| compound | symmetry | case | method | remark | result | experimental value |
|---|---|---|---|---|---|---|
| tetragonal Hf₂NiIr₅ | P4/mmm | - | DFT (r2SCAN) | - | magnetic moment 0.00 μB per atom | - |
| D022 TaNi3 | I4/mmm | - | vdW-DF | - | calculated band gap 0.00 eV | - |
| PbB2O3F2 | P31m | - | DFT (r2SCAN) | without LO-TO splitting | highest zone-center phonon 1007 cm⁻¹ | - |
| Na3SbS3 | R3m | - | DFT (PBE) | - | bulk modulus 17 GPa | - |
| tetragonal YNbGeH | I4/mmm | - | DFT (PBEsol) | - | magnetic moment 0.00 μB per atom | - |
| Sb(SO4)F | P21/m | - | r2SCAN+rVV10 | - | quadrupole coupling of ¹²¹Sb 17.29 mm/s | - |
| Ti₂InC MAX phase | - | at 10 GPa | DFT (PBEsol) | - | resistivity from phonons at 300 K (in the basal plane) 7.325 μΩ cm; resistivity from phonons at 300 K (along c) 32.29 μΩ cm; electron-phonon coupling constant λ 0.121; electrons' mean free path at 300 K 20.17 nm | Ti2InC (P63/mmc) at ambient pressure: resistivity 20 μΩ cm (polycrystal, 295 K), resistivity 20 μΩ cm (300 K) |
| rorisite (CaFCl) | P4/nmm | - | HSE06@PBE | - | calculated band gap 7.33 eV | - |
| hexagonal BaH₂ | - | - | hybrid DFT (HSE06) | - | calculated band gap 2.67 eV | - |
| monoclinic Rb₃LiSn₄ | P2₁ | - | DFT (r2SCAN) | - | density 3.65 g/cm³; energy above competing phases 9 meV/atom; cohesive energy 2.48 eV/atom | - |
| rhombohedral Zn₂OF₂ | R3m | - | hybrid DFT (HSE06) | - | calculated band gap 1.64 eV | - |
| orthorhombic LiOH | Pmc2₁ | - | r2SCAN+rVV10 | - | formation energy -1.67 eV per atom | LiOH (P4/nmm): formation enthalpy -484.93 kJ/mol (298.15 K) |
| orthorhombic V₂BeP | Amm2 | spin polarization neglected | DFT (r2SCAN) | - | formation energy -0.64 eV per atom | - |
| tetragonal I | I4/mmm | - | r2SCAN+D3 | - | largest atomic moment 0.13 μB; magnetisation 0.05 T; size of the spin polarisation at Fermi level 63 %; lead of parallel spins over the best other order 2 meV per magnetic atom | - |
| orthorhombic CsLa₂CuTeS₃ | Cmcm | - | PBEsol, quasi-harmonic to first order | - | mean linear thermal expansion at 300 K by PBEsol 18.1 10⁻⁶/K; mean Grüneisen parameter at 300 K by PBEsol 1.60; thermal pressure coefficient at 300 K by PBEsol 2.19 MPa/K | - |
| rhombohedral ScSbSe₂Te | R3m | 2D sheet, 3 ML | PET-OMat-S+D3(BJ) (machine-learned potential) | - | cleavage energy 0.45 J/m² | - |